* ε-Zn(OH)2: r2SCAN+D4 volume 10.3 Å³/atom; vs expt.: volume = 10.66 Å³/atom (120 K, diffraction)
* K4Sn9 [P21/c]: r2SCAN meta-GGA volume 38.7 Å³/atom; vs expt.: volume = 37.56 Å³/atom (293 K, diffraction)
* CuSb [No. 11]: DFT (PBEsol) volume 18.2 Å³/atom
* LaCo2Al5 [No. 71]: r2SCAN meta-GGA volume 16.9 Å³/atom